DFT results

LaGaOS2 in Pca21 by HSE06 => calculated energy gap 3.6 eV [measured: LaGaOS2 (Pbcm): band gap = 3.0 eV (diffuse reflectance)]
HfSiO₄ in #141, Co interstitial migration, zircon-type, neutral charge state, unpaired electrons: 1 by HSE06 => migration barrier along [0 0 1] 0.54 eV
Li₅SiP₃ in #9 by r2SCAN => effective electron mass at 4° to the ab-plane normal 0.97 m₀, conduction-band effective mass along b 1.3 m₀, electron m* at 4° relative to the a axis 3.0 m₀
NiIr₂Ge in #69 by r2SCAN => shear modulus μ 95.5 GPa, elastic modulus 256 GPa, Poisson ratio (ν) 0.34, ρ_calc 16.2 g/cm^3, hydrostatic bulk modulus 263 GPa, universal anisotropy index (5G_V/G_R + K_V/K_R − 6) 0.44
Zr₂LaLiN₄ in #63 by HSE06 => calculated energy gap 0.9 eV
VZr₂N₂ in #12 by r2SCAN => mean Bader charge on zirconium atoms 1.67 e, mean Bader charge on vanadium atoms 0.46 e, mean Bader charge on nitrogen atoms -1.90 e
GaAuMg₂ in #11 by r2SCAN => density of states at the Fermi energy 0.34 per eV per atom
NbNi6Sb in Pmm2 by r2SCAN => mean imaginary part of the interband dielectric function from 800 to 2500 nm 42
MgZrZn2 in P4/mmm by r2SCAN => interband contribution to ε_2 at 0.5 eV 25, interband contribution to ε_2 at 0.75 eV 20, interband contribution to ε_2 at 1 eV 17, interband contribution to ε_2 at 1.25 eV 15, interband contribution to ε_2 at 1.5 eV 14, interband contribution to ε_2 at 2 eV 15
Al₃Fe₆Mn in #11 by r2SCAN => elastic stiffness constant C44 129 GPa, elastic stiffness constant C55 116 GPa, elastic stiffness constant C66 48.5 GPa, elastic stiffness constant C15 -21.6 GPa, elastic stiffness constant C25 -25.0 GPa, elastic stiffness constant C35 52.4 GPa
RuCuCs₂Cl₆ in #164 by r²SCAN+rVV10 => minimum Ru–Cl interatomic distance 2.39 angstrom, minimum Cu–Cl interatomic distance 2.50 angstrom, minimum Cs–Cl interatomic distance 3.57 angstrom
Al₃RhMg₃Si₂(101̄0) surface in #189, 11.6 Å thin film by PBEsol => WF 3.9 eV
CoK₅O₂S in #123 by r²SCAN+rVV10 => minimum Co–O interatomic distance 1.73 angstrom, minimum K–O interatomic distance 2.58 angstrom, minimum K–S interatomic distance 3.41 angstrom
Ho3Os in Pnma, 189Os Mössbauer spectrum by r2SCAN => osmium isomer shift δ_IS (rel. to Ir-189 source) -2.32 mm/s
CeLiKS₃ in #11 by r²SCAN+rVV10 => centre of gravity of the occupied S 3p states with respect to the top of the valence band -1.17 eV
Sc4Hf3O12 in P-1 by HSE06 => calculated smallest direct gap 6.09 eV